[measured] Mn2Ga2S5 (alloy, P-3m1, 9 atoms per cell, 293 K, powder XRD): unit cell volume = 182.1 Å³
[measured] CsVBr3 (P63/mmc, Z = 2, diffraction): unit cell volume = 313.6 Å³
[measured] MoO2 (P42/mnm, Z = 2, diffraction): unit cell volume = 66.11 Å³
[measured] RbBr (fcc, Fm-3m, 8 atoms per cell, 0 K, extrapolated from room temperature to static limit, zero-point motion removed): unit cell volume = 311.7 Å³
[measured] EuH6Au3C6N6O3 (P63/mcm, Z = 2, 296 K, diffraction): unit cell volume = 697.3 Å³
[measured] La4Si2O7Se3 (tetragonal, I41/amd, 128 atoms per cell, single crystal): unit cell volume = 2218 Å³
[measured] Ba2LiOsO6 (Fm-3m, Z = 4, 10 K, time-of-flight neutron powder diffraction): unit cell volume = 527.4 Å³
[measured] Rb2ReCl6 (Fm-3m, 36 atoms per cell, 5 K, powder X-ray diffraction): unit cell volume = 961 Å³
[measured] KAgF4 (KBrF4 type, I4/mcm, 24 atoms per cell, X-ray powder diffraction): unit cell volume = 388.1 Å³
[measured] H9C4NO (P21/c, 60 atoms per cell, 150 K, diffraction): unit cell volume = 522.6 Å³
[measured] BaCuSi2O6 (I-4m2, Z = 4, diffraction): unit cell volume = 552.1 Å³
[measured] Al5HO8 (P63mc, Z = 2, 299 K, neutron powder diffraction): unit cell volume = 236.2 Å³
[measured] C3H7O2N (P212121, Z = 4, 295 K, diffraction): unit cell volume = 431.2 Å³
[measured] Zr4Pt2N (eta (filled Ti2Ni type), Fd-3m, 112 atoms per cell): unit cell volume = 1920 Å³
[measured] In2O3 (Ia-3, Z = 16, bulk): unit cell volume = 1036 Å³
[measured] NaGdO2 (I41/amd, 16 atoms per cell, diffraction): unit cell volume = 228.5 Å³